Calculated properties

a film of NbSi$_2$ (0001) [P6$_2$22] on GeSb$_2$Te$_4$ (0001) [R-3m] was studied in r²SCAN+rVV10, where its shortest film–substrate distance equals 2.60 Å and its interface dipole potential equals -0.369 eV.

Within r²SCAN+rVV10 with HSE06 band edges, a fluorine-for-chlorine substitution (FCl) in cesium hexachlorogermanate (Fm-3m, cubic) (in the growth that favours it most) is found to have an E$_f$(q = 0, E$_F$ = E$_{VBM}$) of 0.14 eV.

Zr$_5$TaN$_6$ (C2/m, monoclinic) was studied in r2SCAN meta-GGA, where its daylight transmittance of a 10 nm film equals 57 %, its width of the energy range where the principal components of Re ε differ in sign equals 0.00 eV and its mean imaginary dielectric constant ε₂ due to interband transitions at wavelengths of 800 to 2500 nm equals 11.

Within r2SCAN meta-GGA, Sc$_6$RhAs$_2$ (P-62m, hexagonal) is found to have a density of states at the Fermi level of 0.50 per eV per atom.

Within r²SCAN+rVV10, K2Np2HfSe6 (C2/m) is found to have a valence band effective density of states N$_v$ at 300 K of 2.2e+19 cm^-3, a splitting between the top valence band and the next same-spin band of 0.00 eV and a separation of the valence-band edges of the two spin channels of 1.58 eV.

Within r2SCAN meta-GGA, HgCd(CO$_3$)$_2$ (C2/c, monoclinic) is found to have an electron occupation of the 5d subshell per mercury atom of 9.9, a mercury 5d band centre (filled states only, valence band top at zero) of -4.86 eV, an electron occupation of the 4d subshell per cadmium atom of 10, a cadmium 4d band centre (filled states only, valence band top at zero) of -6.63 eV, an electron occupation of the 2p subshell per carbon atom of 1.4 and a carbon 2p band centre (filled states only, valence band top at zero) of -6.40 eV.

Within r2SCAN meta-GGA, LiBa$_4$Mo$_2$N$_7$ (P2/c, monoclinic) is found to have a V$_{zz}$(Li) of 0.27 ×10²¹ V/m², an asymmetry parameter η of the Li EFG tensor of 0.34, a magnitude of C$_Q$(Li) of 0.265 MHz and a highest zero-field quadrupole resonance frequency of the Li nuclei of 0.135 MHz.

Within r2SCAN meta-GGA, Mg$_5$Rh$_2$Pt (Pbam, orthorhombic) is found to have an E$_{form}$ of -0.53 eV per atom.

Fe$_2$SnCl$_8$ (C2/m, monoclinic) was studied in r²SCAN+U+rVV10, where its magnitude of the Fe spin magnetic moment with spin-orbit coupling equals 3.84 μ_B and its magnitude of the Cl spin magnetic moment with spin-orbit coupling equals 0.14 μ_B.

Within PET-MAD-S 1.6 (machine-learned potential), Hf$_5$Pt$_3$ (P-4m2, tetragonal) (+1% uniaxial strain along [001]) is found to have a minimum optical phonon frequency ω$_{min}$ at the Γ point (imaginary modes negative) of 52.49 cm⁻¹.

The 119Sn nuclear gamma resonance (NGR) spectrum of Ca$_2$FeSn$_2$ (C2/m, monoclinic) was studied in r2SCAN meta-GGA, where its mean isomer shift δ with respect to CaSnO$_3$ or SnO$_2$ equals 1.87 mm/s.

Within DD-r²SCANH with spin-orbit coupling, barium oxide (P-43m, cubic) is found to have a calculated VBM–CBM gap of 3.26 eV. When BaO (Fm-3m) is measured, the band gap is 3.95 eV.

Within r²SCAN+rVV10, the Rh (111)/SnO$_2$ (101) interface is found to have an interfacial spacing d of 1.74 Å.

Within r2SCAN meta-GGA, MgZn$_3$Se$_4$ (I-42m, tetragonal) (remark: signs depend on the cell's orientation) is found to have an ionic contribution to the electro-optic coefficient r$_{63}$ of 0.12 pm/V and an ionic contribution to the electro-optic coefficient r$_{41}$ of 0.07 pm/V.

Within r2SCAN meta-GGA, Pd$_8$ZnBi$_2$ (C2/m, monoclinic) is found to have a density of states at the Fermi level of 0.42 per eV per atom.

Within r2SCAN meta-GGA, Zr$_4$CuGa (I422, tetragonal) is found to have a D(E) averaged from about 0.2 eV below to about 0.2 eV above E$_F$ of 0.928 states/eV per atom, a ħω_p (directional average) of 2.486 eV, an ω$_p$ (basal plane) of 2.308 eV, an ω$_p$ ∥ c of 2.807 eV, a product of resistivity and electron mean free path, averaged over directions of 21.51 10⁻¹⁶ Ω m² and a ρ$_{0λ}$ within the basal plane of 21.61 10⁻¹⁶ Ω m².

Within r2SCAN meta-GGA, Cu$_3$CrTe$_2$S$_2$ (Cmm2, orthorhombic) is found to have a net magnetic moment μ of 0.00 μ_B/atom.

SrPd2Al10 (Cmcm) was studied in r2SCAN meta-GGA, where its real part of the relative permittivity at 633 nm equals -15 and its imaginary relative permittivity (2nk) at 633 nm equals 31.

Within r²SCAN with spin–orbit coupling, C$_{24}$H$_{16}$Cl$_4$Hg$_2$N$_6$ (P-1, triclinic) is found to have a r²SCAN energy gap with spin-orbit interaction of 2.35 eV.

a film of Sn (101) [I4$_1$/amd] on ZrO$_2$ (110) [P2$_1$/c] was studied in r²SCAN+rVV10, where its shortest film–substrate distance equals 2.15 Å and its interface dipole potential equals 1.29 eV.

Within r2SCAN meta-GGA, LaIr$_4$In$_6$ (I-42m, tetragonal) is found to have a volume per atom of 21.9 Å^3/atom.

Within r²SCAN+rVV10, NaTlCaCl6 (P-31c) is found to have an E$_{hull}$ of 8 meV atom⁻¹, an atomisation energy per atom of 3.33 eV per atom, a mass per unit volume of 3.32 g cm⁻³ and a heat of formation with spin-orbit effects included of -1.813 eV per atom.

KCdMnCl$_6$ (C2/c, monoclinic) was studied in r²SCAN+U+rVV10, where its V$_{zz}$(Mn) equals -3.82 ×10²¹ V/m², its asymmetry parameter η of the Mn EFG tensor equals 0.08, its magnitude of C$_Q$(Mn) equals 30.5 MHz and its highest zero-field quadrupole resonance frequency of the Mn nuclei equals 9.13 MHz.

LiUO$_2$(AsO$_4$)·4H$_2$O (P4/n, tetragonal) was studied in r²SCAN+rVV10 and r²SCAN, where its mean energy of the longitudinal polar phonons equals 56 meV.

YTiSbO$_6$ (P312, trigonal) (at 600 K) was studied in r2SCAN meta-GGA, where its κ$_L$ along a in a single 100 nm grain equals 3.5 W/(m·K), its single-grain lattice thermal conductivity κ$_l$ (b axis, 100 nm grain) equals 3.5 W/(m·K) and its single-grain lattice thermal conductivity κ$_l$ (c axis, 100 nm grain) equals 2.9 W/(m·K).

S vacancy in zinc-blende ZnS (F-43m) was studied in r²SCAN with HSE06 band edges, where its PL FWHM (300 K, hole capture, initial charge +1) equals 0.60 eV.

La$_2$MgZn$_3$Ge$_4$ (P-4m2, tetragonal) was studied in r2SCAN meta-GGA, where its ρλ product along the least favorable axis equals 62.2 ×10⁻¹⁶ Ω m².

Within PET-MAD-S 1.6 (machine-learned potential), IrSbTe (Pca2$_1$, orthorhombic) is found to have a minimum optical phonon frequency ω$_{min}$ at the Γ point (imaginary modes negative) of 86.61 cm⁻¹, an average κ$_L$ at 300 K of 17.07 W/(m·K) and a lattice thermal conductivity (κ$_{xx}$ + κ$_{yy}$ + κ$_{zz}$)/3 at 300 K with one isotope per element of 17.55 W/(m·K).

LiTi$_2$Br$_8$ (C2/m, monoclinic) was studied in r²SCAN+U+rVV10, where its μ_Ti equals 0.48 μ_B.

monoclinic rubidium molybdate was studied in r2SCAN meta-GGA, where its isochoric specific heat capacity (298 K) equals 0.426 kJ/(kg K).

Pd$_8$Ga$_2$Ge (C2/m, monoclinic) was studied in r2SCAN meta-GGA, where its plasma frequency equals 4.00 eV, its RMS Fermi velocity equals 5.25 ×10⁵ m/s, its ρ$_{0λ}$ product equals 17.1 ×10⁻¹⁶ Ω m², its lowest free-carrier plasma energy equals 3.70 eV, its maximum Drude plasma frequency equals 4.40 eV and its product of bulk resistivity and mean free path (ρ$_{0λ}$) along the optimal axis equals 14.4 ×10⁻¹⁶ Ω m².

LaPdAuSn (P-6m2, hexagonal) was studied in HSE06 hybrid DFT, where its calculated VBM–CBM gap equals 0.00 eV.